Simulation summary

rock salt sodium iodide was studied in GGA-PBEsol, where its unit-cell edge length a equals 6.406 angstrom, its ρ equals 3.787 g/cc, its mean NN distance equals 3.203 angstrom and its Na–neighbour distance averaged over the 6 closest atoms equals 3.203 angstrom. Measurements on NaI (Fm-3m) find a = 6.475 Å (rock salt) and a density of 3.67 g/cm³ (undoped).
NbMo3S4Se4 in Pm was studied in r²SCAN+D3(BJ), where its unit-cell edge length a equals 5.673 angstrom, its lattice parameter b equals 3.278 angstrom and its lattice parameter c equals 12.60 angstrom.
Within GGA-PBEsol, rock salt lanthanum arsenide in Fm-3m is found to have a unit-cell edge length a of 6.110 angstrom, a ρ of 6.227 g/cc, a mean NN distance of 3.055 angstrom and an As–neighbour distance averaged over the 6 closest atoms of 3.055 angstrom. In the lab, it shows a = 6.13 Å (NaCl type (B1)).
NaAlSi in P4/nmm (biaxially strained by -1% in the (001) plane) was studied in GGA-PBEsol, where its unit-cell edge length a equals 4.065 angstrom, its lattice parameter c equals 7.343 angstrom, its ρ equals 2.136 g/cc, its mean NN distance equals 2.730 angstrom, its shortest Na nearest-neighbour distance equals 3.087 angstrom and its maximum distance from Na to its first-shell neighbors equals 3.505 angstrom. When unstrained NaAlSi (tetragonal anti-PbFCl type, P4/nmm) is measured, a = 4.125, c = 7.368 Å (single crystal, single-crystal X-ray diffraction).
Within r²SCAN, ordered Ge0.75Si0.25 in P-4m2 (+1.5% uniaxial strain parallel to [001]) is found to have a unit-cell edge length a of 3.951 angstrom, a lattice parameter c of 5.688 angstrom, a ρ of 4.600 g/cc, a mean NN distance of 2.425 angstrom, a shortest Si nearest-neighbour distance of 2.415 angstrom and a maximum distance from Si to its first-shell neighbors of 2.415 angstrom.
Within GGA-PBEsol, aluminum arsenide (at 4 GPa) is found to have a unit-cell edge length a of 5.586 angstrom, a ρ of 3.883 g/cc, a mean NN distance of 2.419 angstrom, a shortest Al nearest-neighbour distance of 2.419 angstrom, a maximum distance from Al to its first-shell neighbors of 2.419 angstrom and a dilatation ΔV/V of -4.853 %. Experimentally, AlAs (cubic, F-43m) at ambient pressure has a density of 3.76 g/cm³ (300 K). Experimentally, AlAs (sphalerite, F-43m) at ambient pressure has a = 5.662 Å (298 K).
Within GGA-PBEsol, calcium fluoride in Fm-3m (at 8 GPa) is found to have a unit-cell edge length a of 5.287 angstrom, a ρ of 3.509 g/cc, a mean NN distance of 2.289 angstrom, a shortest Ca nearest-neighbour distance of 2.289 angstrom, a maximum distance from Ca to its first-shell neighbors of 2.289 angstrom and a dilatation ΔV/V of -7.436 %. As measured, CaF2 (Fm-3m) at ambient pressure has a = 5.45 Å. As measured, CaF2 (fluorite, Fm-3m) at ambient pressure has a density of 3.2 g/cm³.
Within GGA-PBEsol, c-boron nitride is found to have a unit-cell edge length a of 3.607 angstrom, a ρ of 3.512 g/cc, a mean NN distance of 1.562 angstrom, a shortest B nearest-neighbour distance of 1.562 angstrom and a maximum distance from B to its first-shell neighbors of 1.562 angstrom. Experiment gives BN (F-43m) a = 3.615 Å (zincblende, 298 K) and a density of 3.48 g/cm³ (cubic, theoretical full density).
Within GGA-PBEsol, tetragonal lead titanate in P4mm is found to have a unit-cell edge length a of 3.862 angstrom, a ρ of 7.927 g/cc, a mean NN distance of 1.991 angstrom, a shortest Pb nearest-neighbour distance of 2.494 angstrom and a maximum distance from Pb to its first-shell neighbors of 2.783 angstrom. In the lab, it shows a = 3.899, c = 4.167 Å (158 K, diffraction) and a density of 7.999 g/cm³ (tetragonal, single crystal).
tetragonal strontium molybdate was studied in GGA-PBEsol, where its unit-cell edge length a equals 5.390 angstrom, its lattice parameter c equals 11.91 angstrom, its ρ equals 4.754 g/cc and its mean NN distance equals 1.908 angstrom. Experimentally, it has a = 5.4 Å (powder XRD) and a density of 4.662 g/cm³ (scheelite).
Within GGA-PBE, Ga2Al3P3As2 in R3m (biaxially strained by -1.5% in the (0001) plane) is found to have a unit-cell edge length a of 3.899 angstrom, a lattice parameter c of 48.84 angstrom, a ρ of 3.589 g/cc, a mean NN distance of 2.396 angstrom, a shortest Ga nearest-neighbour distance of 2.384 angstrom and a maximum distance from Ga to its first-shell neighbors of 2.480 angstrom.
D022 titanium trialuminide was studied in GGA-PBEsol, where its unit-cell edge length a equals 3.815 angstrom, its lattice parameter c equals 8.543 angstrom, its ρ equals 3.441 g/cc and its mean NN distance equals 2.697 angstrom. Experimentally, it has a = 3.83, c = 8.57 Å (D022) and a density of 3.371 g/cm³ (X-ray density).
Within GGA-PBEsol, Ga3AlAs4 in R3m is found to have a unit-cell edge length a of 4.008 angstrom, a lattice parameter c of 39.25 angstrom, a ρ of 4.889 g/cc and a mean NN distance of 2.452 angstrom.
omega-phase titanium was studied in GGA-PBEsol, where its unit-cell edge length a equals 4.514 angstrom, its lattice parameter c equals 2.800 angstrom, its ρ equals 4.825 g/cc and its mean NN distance equals 2.671 angstrom. In experiments on Ti (P6/mmm), a = 4.625, c = 2.813 Å (ω, hexagonal, 298 K). In experiments on Ti (hcp, P63/mmc), the density is 4.507 g/cm³ (293 K).
Ti2Cd in I4/mmm (biaxially strained by +1.6% in the (001) plane) was studied in GGA-PBEsol, where its unit-cell edge length a equals 2.862 angstrom, its lattice parameter c equals 13.08 angstrom, its ρ equals 6.453 g/cc, its mean NN distance equals 2.817 angstrom, its shortest Ti nearest-neighbour distance equals 2.794 angstrom and its maximum distance from Ti to its first-shell neighbors equals 3.068 angstrom. Experimentally, unstrained Ti2Cd (I4/mmm) has a = 2.865, c = 13.42 Å (powder, X-ray diffraction).
Within r²SCAN, CuNiSe2 in P3m1 (biaxially strained by -1% in the (0001) plane) is found to have a unit-cell edge length a of 3.768 angstrom, a lattice parameter c of 17.67 angstrom, a ρ of 6.423 g/cc, a mean NN distance of 2.329 angstrom, a shortest Ni nearest-neighbour distance of 2.310 angstrom and a maximum distance from Ni to its first-shell neighbors of 2.605 angstrom.
Within GGA-PBEsol, LiSr3IrO6 in R-3c (biaxially strained by +0.5% in the (0001) plane) is found to have a unit-cell edge length a of 9.634 angstrom, a lattice parameter c of 11.05 angstrom, a ρ of 6.257 g/cc, a mean NN distance of 2.138 angstrom, a shortest Li nearest-neighbour distance of 2.246 angstrom and a maximum distance from Li to its first-shell neighbors of 2.246 angstrom.
α-quartz SiO2 in P3121 (+1.5% biaxial strain in the (0001) plane) was studied in GGA-PBEsol, where its unit-cell edge length a equals 5.033 angstrom, its lattice parameter c equals 5.443 angstrom, its ρ equals 2.507 g/cc, its mean NN distance equals 1.621 angstrom, its shortest O nearest-neighbour distance equals 1.621 angstrom and its maximum distance from O to its first-shell neighbors equals 1.624 angstrom. In experiments on unstrained SiO2 (P3121), a = 4.916, c = 5.409 Å (diffraction). In experiments on unstrained SiO2 (quartz, P3121), the density is 2.7 g/cm³ (specific gravity).
Within GGA-PBE, half-Heusler ScPtSb is found to have a unit-cell edge length a of 6.391 angstrom. Experiment gives it a = 6.312 Å (powder).
KZnSb in P-6m2 was studied in GGA-PBEsol, where its unit-cell edge length a equals 4.488 angstrom, its lattice parameter c equals 5.306 angstrom, its ρ equals 4.059 g/cc, its mean NN distance equals 2.963 angstrom, its shortest Sb nearest-neighbour distance equals 2.591 angstrom and its maximum distance from Sb to its first-shell neighbors equals 2.591 angstrom.
InAl3P2As2 in P-4m2 was studied in GGA-PBEsol, where its unit-cell edge length a equals 4.013 angstrom, its lattice parameter c equals 11.33 angstrom, its ρ equals 3.709 g/cc and its mean NN distance equals 2.434 angstrom.
SbNbTe4 in Pmn21 was studied in PBE+D3(BJ), where its unit-cell edge length a equals 3.655 angstrom, its lattice parameter b equals 6.248 angstrom, its lattice parameter c equals 14.34 angstrom, its ρ equals 7.354 g/cc, its mean NN distance equals 2.870 angstrom and its mean interlayer d-spacing equals 7.170 angstrom.
Within PBE+D3(BJ), ordered InSe0.75S0.25 in P3m1 (biaxially strained by +2.4% in the (0001) plane) is found to have a unit-cell edge length a of 4.095 angstrom, a lattice parameter c of 16.12 angstrom, a ρ of 5.165 g/cc, a mean NN distance of 2.652 angstrom, a shortest Se nearest-neighbour distance of 2.672 angstrom and a maximum distance from Se to its first-shell neighbors of 2.675 angstrom.
B4NPAs2 in Pmm2 (at 6 GPa) was studied in PBE+D3(BJ) (remark: doubtful: the k-mesh, or the interpolation on it, may be too coarse), where its unit-cell edge length a equals 3.094 angstrom, its lattice parameter c equals 5.428 angstrom, its shortest P nearest-neighbour distance equals 1.751 angstrom and its maximum distance from P to its first-shell neighbors equals 1.765 angstrom.
Within GGA-PBEsol, Ti2AlC MAX phase in P6_3/mmc is found to have a unit-cell edge length a of 3.038 angstrom, a lattice parameter c of 13.63 angstrom, a ρ of 4.108 g/cc and a mean NN distance of 2.285 angstrom. Experiment gives Ti2AlC (P63/mmc) a = 3.06, c = 13.62 Å (H phase, Cr2AlC type) and a density of 4.1 g/cm³ (211 MAX phase).
Within GGA-PBEsol, Al2PAs in P-4m2 is found to have a unit-cell edge length a of 3.943 angstrom, a lattice parameter c of 5.572 angstrom, a ρ of 3.065 g/cc, a mean NN distance of 2.400 angstrom and an Al–neighbour distance averaged over the 4 closest atoms of 2.414 angstrom.
CaLuVO4 in Aem2 was studied in PBE+U, where its unit-cell edge length a equals 5.611 angstrom, its lattice parameter b equals 5.379 angstrom and its lattice parameter c equals 11.54 angstrom.
A15 trivanadium silicide in Pm-3n was studied in r²SCAN, where its unit-cell edge length a equals 4.678 angstrom, its ρ equals 5.870 g/cc, its mean NN distance equals 2.408 angstrom, its shortest V nearest-neighbour distance equals 2.339 angstrom and its maximum distance from V to its first-shell neighbors equals 2.864 angstrom. Experiment gives it a = 4.722 Å (A15, with 0.25% Fe, Mn) and a density of 5.67 g/cm³ (A15, fast-neutron irradiated, hydrostatic weighing).
AlB3N4 in P-43m was studied in GGA-PBEsol, where its unit-cell edge length a equals 3.819 angstrom, its ρ equals 3.442 g/cc and its mean NN distance equals 1.637 angstrom.
Within r²SCAN, ordered Mg0.5Zn0.5O in R3m is found to have a unit-cell edge length a of 3.229 angstrom, a lattice parameter c of 15.72 angstrom, a ρ of 4.271 g/cc and a mean NN distance of 1.967 angstrom.
Within PBE+D3(BJ), TaWS2Se2 in P3m1 is found to have a unit-cell edge length a of 3.290 angstrom, a lattice parameter c of 12.35 angstrom, a ρ of 8.418 g/cc, a mean NN distance of 2.480 angstrom, a shortest S nearest-neighbour distance of 2.426 angstrom and a maximum distance from S to its first-shell neighbors of 2.451 angstrom.
Within GGA-PBEsol, cuprite (cuprous oxide) (at 15 GPa) is found to have a unit-cell edge length a of 4.103 angstrom, a ρ of 6.880 g/cc, a mean NN distance of 1.777 angstrom, a shortest O nearest-neighbour distance of 1.777 angstrom, a maximum distance from O to its first-shell neighbors of 1.777 angstrom and a dilatation ΔV/V of -8.858 %. Experiment gives Cu2O (cubic, Pn-3m) at ambient pressure a = 4.26 Å. Experiment gives Cu2O (cuprite, Pn-3m) at ambient pressure a density of 6.14 g/cm³ (298 K, specific gravity).